Simulation summary

crystal & space group & lab value & theory & remark & result \\
\hline
NaRuCl6 & R-3m & - & r2SCAN+rVV10 & - & largest atomic magnetic moment 1.81 μ_B; magnetisation μ0M 0.00 T; energy change from FM to the most stable non-FM ordering -9 meV per magnetic atom \\
gamma-manganese dioxide & C2/m & MnO2 (P42/mnm): ordered moment = 2.34 μB (for Mn) & r2SCAN+U & - & largest atomic magnetic moment 2.60 μ_B; magnetisation μ0M 0.40 T; energy change from FM to the most stable non-FM ordering -26 meV per magnetic atom \\
CsCo2P2 & I4/mmm & - & r²SCAN & the magnetic order is undecided & largest atomic magnetic moment 0.30 μ_B; magnetisation μ0M 0.00 T; magnitude of the spin polarization at the Fermi level 0.0 %; energy change from FM to the most stable non-FM ordering -1 meV per magnetic atom \\
Mn2Ni2Be & I4/mmm & - & r2SCAN+rVV10 & - & largest atomic magnetic moment 3.55 μ_B; magnetisation μ0M 0.00 T; magnitude of the spin polarization at the Fermi level 0.0 %; energy change from FM to the most stable non-FM ordering -260 meV per magnetic atom \\
GdMgPt2 & P63/mmc & - & GGA-PBE & - & largest atomic magnetic moment 6.96 μ_B; magnetisation μ0M 0.00 T; magnitude of the spin polarization at the Fermi level 0.0 %; energy change from FM to the most stable non-FM ordering -3 meV per magnetic atom \\
CrNbI6 & P-31m & - & r2SCAN+rVV10 & - & largest atomic magnetic moment 3.29 μ_B; magnetisation μ0M 0.20 T; energy change from FM to the most stable non-FM ordering 17 meV per magnetic atom \\
Ni5Cu2 & Immm & - & r²SCAN & - & largest atomic magnetic moment 0.75 μ_B; magnetisation μ0M 0.49 T; magnitude of the spin polarization at the Fermi level 71 %; energy change from FM to the most stable non-FM ordering 16 meV per magnetic atom \\
LuUO4 & R-3m & - & r2SCAN+rVV10 & - & largest atomic magnetic moment 0.83 μ_B; magnetisation μ0M 0.00 T; energy change from FM to the most stable non-FM ordering -7 meV per magnetic atom \\
Eu2Rh3IrAs4 & P-4m2 & - & r²SCAN & - & largest atomic magnetic moment 6.88 μ_B; magnetisation μ0M 0.00 T; magnitude of the spin polarization at the Fermi level 0.0 %; energy change from FM to the most stable non-FM ordering -27.2 meV per magnetic atom \\
brownmillerite-type Ca2Co2O5 & Ima2 & - & r²SCAN & - & largest atomic magnetic moment 2.68 μ_B; magnetisation μ0M 0.18 T; magnitude of the spin polarization at the Fermi level 39 %; energy change from FM to the most stable non-FM ordering -78 meV per magnetic atom \\
CdCrF4 & P21/c & - & r2SCAN+U & the magnetic order is undecided & largest atomic magnetic moment 3.10 μ_B; magnetisation μ0M 0.55 T; energy change from FM to the most stable non-FM ordering 1 meV per magnetic atom \\
TbMn6GaGe5 & P-6m2 & - & r²SCAN & 4f moments left out & largest atomic magnetic moment 3.26 μ_B; magnetisation μ0M 0.00 T; magnitude of the spin polarization at the Fermi level 0.0 %; energy change from FM to the most stable non-FM ordering -36 meV per magnetic atom \\
NaNi3O6 & Cm & - & r2SCAN+rVV10 & the magnetic order is undecided & largest atomic magnetic moment 0.79 μ_B; magnetisation μ0M 0.00 T; energy change from FM to the most stable non-FM ordering -1 meV per magnetic atom \\
LiFe2O3 & P21 & - & r²SCAN & - & largest atomic magnetic moment 3.41 μ_B; magnetisation μ0M 0.00 T; energy change from FM to the most stable non-FM ordering -219 meV per magnetic atom \\
W2TcSn & Fm-3m & - & r2SCAN+rVV10 & - & largest atomic magnetic moment 0.96 μ_B; magnetisation μ0M 0.00 T; magnitude of the spin polarization at the Fermi level 0.0 %; energy change from FM to the most stable non-FM ordering -1 meV per magnetic atom \\
NaHfOsH6 & F-43m & - & r²SCAN & - & largest atomic magnetic moment 0.29 μ_B; magnetisation μ0M 0.12 T; magnitude of the spin polarization at the Fermi level 61 %; energy change from FM to the most stable non-FM ordering 26 meV per magnetic atom \\